* Hg$_{15}$Mn$_{2}$O$_{3}$ (space group C2/m): r²SCAN magnetization M 0.00 μB per atom
* thorium oxyselenide (ThOSe) (space group P4/nmm): r²SCAN computed smallest direct gap 1.23 eV; vs measured: band gap = 1.65 eV (single crystal, single-crystal optical absorption)